Simulation summary

Crystal; Space group; Case; Theory; Remark; Result; measured
cubic HoB12; No. 225; -; DFT-r2SCAN; -; "states at the Fermi level per eV per atom of its element (Ho 5d) 0.21; states at the Fermi level per eV per atom of its element (B 2p) 0.058"; -
orthorhombic LiH2PO4; No. 33; -; DFT-r2SCAN; without LO-TO splitting; highest zone-center phonon 3252 cm-1; -
cubic Ca3Al2Si3O12; No. 230; -; DFT-r2SCAN; of the electrons alone, at long wavelengths; "refractive index 1.75; birefringence 0.000"; refractive index 1.734 (at 589 nm)
NaSr2AlP3; C2/m; -; DFT-HSE06; -; calculated band gap 1.0 eV; -
ScGa7N8; Cm; -; DFT-r2SCAN; signs depend on the cell's orientation; "second-harmonic coefficient (d11) 8.05 pm/V; second-harmonic coefficient (d13) -4.84 pm/V; second-harmonic coefficient (d12) -4.61 pm/V; second-harmonic coefficient (d32) 2.97 pm/V; second-harmonic coefficient (d33) -2.73 pm/V; second-harmonic coefficient (d31) -0.16 pm/V"; -
EuRhTeO6; P-31c; -; DFT-r2SCAN; -; volume 13 Å³/atom; -
monoclinic Ba(VO)2(AsO4)2; No. 9; -; DFT-HSE06; -; "sizes of the largest moments within atomic spheres (V) 0.72 μB; sizes of the largest moments within atomic spheres (O) 0.12 μB"; -
trigonal Sr2CaO3; No. 164; 600 K; DFT-r2SCAN; -; "median free path (heat carriers) 17 nm; median speed (heat carriers) 3.3 km/s; median lifetime (heat carriers) 4.6 ps"; -
orthorhombic Zn3BeO4; No. 31; Be self-interstitial, defect formation energy minimized over growth conditions; r2SCAN with HSE06 band edges; further charges may be stable; "formation energy with Fermi level at valence band top (charge +2) -2.20 eV; formation energy with Fermi level at valence band top (charge 0) 4.49 eV"; -
tetragonal MgF2(110)/trigonal AgScSe2(10-10) stack; -; -; r2SCAN+rVV10; -; "work of separation 0.96 J/m²; shortest distance across 2.22 Å; interface dipole -0.18 eV"; -
hexagonal Cu3Si; No. 194; -; DFT-r2SCAN; -; resistivity times mean free path along worst axis 10.2 ×10⁻¹⁶ Ω m²; -
SrMg2NiF8; P2/m; spins up-up-down; DFT-HSE06; -; magnetic moment 0.1 μB/atom; -
BaCrS2; P4/nmm; (100) surface, ending in BaCrS2 over BaCrS2; DFT-r2SCAN; -; "outer atoms move out from slab middle (Ba) -0.29 Å; outer atoms move out from slab middle (Cr) -0.07 Å"; -
cubic Na6SrBr8; No. 225; -; r2SCAN+rVV10 shifted to the HSE06 gap; -; "refractive index at long wavelengths 1.70; electronic permittivity 2.89; refractive index at 589 nm 1.73; Abbe number 36; onset of direct absorption at 1 per μm 5.51 eV; calculated onset above band gap 0.01 eV"; -
trigonal MgRhAsO6; No. 163; -; PBEsol+U; -; "electronic permittivity 38.5; ionic permittivity 11.6; refractive index 6.21; birefringence 3.062; reflectance below the gap 0.522; electronic polarisability 20.7 Å³ per formula unit"; -
monoclinic Pb2MgSnSe4; No. 10; uniaxial [010] strain of +2.25%; DFT (LDA); without LO-TO splitting; highest zone-center phonon 189 cm-1; -
monoclinic CaNiH3BP2O10; No. 15; -; DFT-HSE06; -; calculated band gap 6.3 eV; -
cubic Cs2NaZrCl6; No. 225; -; r2SCAN+rVV10; -; "electron density of states mass 2.6 m_e; effective density of conduction states at 300 K 1e+20 per cm³; distance to the next conduction band of its spin 0.00 eV; distance to the conduction bottom of the other spin 0.38 eV; hole mass 8.2 m_e; hole density of states mass 9.0 m_e"; -
hexagonal NbCr2AlC2; No. 194; -; DFT-r2SCAN; -; "largest atomic moment 1.82 μB; magnetisation 0.63 T; size of the spin polarisation at Fermi level 4 %; lead of parallel spins over the best other order 37 meV per magnetic atom"; -
monoclinic CuMg9O10; No. 12; -; DFT-r2SCAN; -; electron effective mass 25.00 m_e; -
Ca6Ag5Bi; Immm; -; DFT-r2SCAN; -; "interband ε2 (3 eV) 5.4; interband ε2 (5 eV) 3.6"; -
tetragonal KCdClF2; No. 123; -; DFT-HSE06; -; "calculated least direct gap 5.71 eV; calculated band gap with spin-orbit coupling 4.62 eV"; -
tetragonal V2Rh3Zn; No. 123; -; DFT-r2SCAN; -; "reflectance (450 nm) 61 %; reflectance (550 nm) 62 %; reflectance (633 nm) 64 %; reflectance (650 nm) 64 %"; -
orthorhombic Y2PdAuGa4; No. 38; -; DFT-r2SCAN; -; "field gradient Vzz (Pd) 3.36 ×10²¹ V/m²; field gradient's asymmetry (Pd) 0.94; quadrupole coupling size (Pd) 53.6 MHz; highest NQR line (Pd) 14.3 MHz"; -